{"compound": "NiAs-type nickel antimonide", "system": "at 15 GPa", "lab value": "NiSb (P63/mmc) at ambient pressure: volume 17.28 Å³/atom (diffraction)", "method": "WC", "V/N [Å^3/atom]": 15.5}
{"compound": "AlMg", "space_group": "Fd-3m, #227", "system": "on the lattice of LiAl", "method": "PET-OMat-S (machine-learned potential)", "lowest Γ-point phonon frequency excluding acoustic modes (imaginary reported as negative) [cm-1]": 244.4}
{"compound": "Pb3SeTe2", "space_group": "P-3m1, #164", "method": "r2SCAN+rVV10", "formation energy [eV/atom]": -0.54}
{"compound": "InNNi3", "space_group": "Pm-3m, #221", "method": "PET-OMAD, quasi-harmonic to first order (on a structure that the potential relaxed and DFT didn't)", "mean linear thermal expansivity at 300 K calculated with a machine-learned force field (MLFF) [ppm/°C]": 11.4, "mean αL (ML potential, 300–1000 K) [ppm/°C]": 12.6, "average Grüneisen parameter at 300 K from a machine-learning potential": 1.99, "lattice thermal expansion coefficient (1/a)(da/dT) at 300 K with an ML potential [ppm/°C]": 11.4, "linear thermal expansion coefficient along the b axis at 300 K from a machine-learned potential [ppm/°C]": 11.4, "thermal expansion coefficient along the c axis at 300 K from a machine-learned potential [ppm/°C]": 11.4}
{"compound": "HfSeTe", "system": "two-dimensional structure, two layers, turned 180°, Te over Te", "method": "r²SCAN", "electronic density of states near the Fermi level (within about 0.2 eV) [states/eV per atom]": 0.140}
{"compound": "MnRhAs", "space_group": "Pnma", "system": "transition: Curie", "method": "PBE", "energy of the spin-disordered state relative to the magnetically ordered state [meV per spin]": 117, "retention of local moment size upon spin disordering [%]": 102, "pressure change ΔP induced by magnetic disorder [GPa]": 1.4}
{"compound": "ordered Ta0.5Nb0.5Ir3", "space_group": "Fm-3m, #225", "method": "PBEsol", "V/N [Å^3/atom]": 14.6}
{"compound": "TlNb3Te3", "space_group": "P63/m", "method": "r2SCAN+rVV10", "V/N [Å^3/atom]": 27.3}
{"compound": "F6Hg3S2Ti", "space_group": "P-3m1, #164", "method": "HSE06", "calculated Eg [eV]": 4.17}
{"compound": "ordered ZrNI0.5Cl0.5", "space_group": "R-3m, #166", "method": "r2SCAN+rVV10", "theoretical density [g/cm3]": 5.39, "decomposition energy ΔEd (compound minus competing phases) [meV atom⁻¹]": 14, "atomisation energy per atom [eV/atom]": 5.97}
{"compound": "F6FeMn", "space_group": "P2/c, #13", "system": "transition: Néel", "method": "r2SCAN+U fit to orders, Monte Carlo", "T_N (fit to magnetic configurations) [K]": 215}
{"compound": "CHfNTi", "space_group": "P3m1, #156", "method": "PET-OMAD-S (machine-learned potential)", "Hill shear modulus [GPa]": 59.10, "VRH Young's modulus [GPa]": 162.8, "elastic modulus C11 [GPa]": 403.1, "elastic modulus C12 [GPa]": 128.8, "elastic modulus C13 [GPa]": 75.74, "elastic modulus C33 [GPa]": 641.8}
{"compound": "CsMoNaO4", "space_group": "I-4, #82", "method": "r²SCAN", "total magnetic moment per atom [Bohr magnetons per atom]": 0.00}
{"compound": "B2KO6Ta", "space_group": "Pmn21, #31", "method": "r²SCAN", "optical dielectric constant": 3.05, "frequency of the lowest Γ-point optical mode [cm-1]": -13, "highest zone-centre phonon wavenumber with the longitudinal-optical (LO) correction [cm-1]": 1537, "ionic contribution to the static dielectric constant": 8.6}
{"compound": "Ba2C6As", "space_group": "P-3m1", "method": "r2SCAN+rVV10", "flat-surface solar absorptance [%]": 64, "localised surface plasmon Q factor (−ε1/ε2) for 1550 nm light": 1.74, "R(1550 nm) [%]": 68, "difference in reflectivity between polarization directions at a wavelength of 1550 nm [points]": 59}
{"compound": "Ge2Ni3Zn3", "space_group": "Pm, #6", "method": "PET-OMat-S (machine-learned potential)", "lowest Γ-point phonon frequency excluding acoustic modes (imaginary reported as negative) [cm-1]": 86.26}
{"compound": "zincblende cadmium sulfide", "system": "+3% biaxial strain in the (001) plane", "method": "PBE", "strain energy Es [meV atom⁻¹]": 6.523, "half-trace of the in-plane stress tensor (compression negative) [GPa]": 1.338}
{"compound": "rutile-type silica", "lab value": "optical gap 8.75 eV (single crystal, 290 K, optical absorption threshold)", "method": "HSE06", "calculated Eg [eV]": 7.73}
{"compound": "ordered In0.5Al0.5P0.5As0.5", "space_group": "Pmm2, #25", "system": "+1.8% shear strain between [100] and [010]", "method": "LDA", "calculated Eg [eV]": 0.79}
{"compound": "NaHfI5", "space_group": "P-1", "method": "r²SCAN", "theoretical density [g/cm3]": 4.75, "decomposition energy ΔEd (compound minus competing phases) [meV atom⁻¹]": 8, "atomisation energy per atom [eV/atom]": 3.13}
{"compound": "B1 scandium monosulfide", "lab value": "resistivity 20 μΩ cm (300 K)", "method": "PBEsol", "remark": "doubtful", "electrical resistivity at 300 K [micro-ohm cm]": 27.9}
{"compound": "Cl4Cs2SZr", "space_group": "P4/mmm, #123", "method": "r²SCAN", "formation energy [eV/atom]": -2.20}
{"compound": "LiNi3", "space_group": "Pm-3m, #221", "method": "r²SCAN", "formation energy [eV/atom]": 0.07}
{"compound": "F6LuNaRb2", "space_group": "C2/m, #12", "method": "r²SCAN", "theoretical density [g/cm3]": 4.78, "atomisation energy per atom [eV/atom]": 4.79}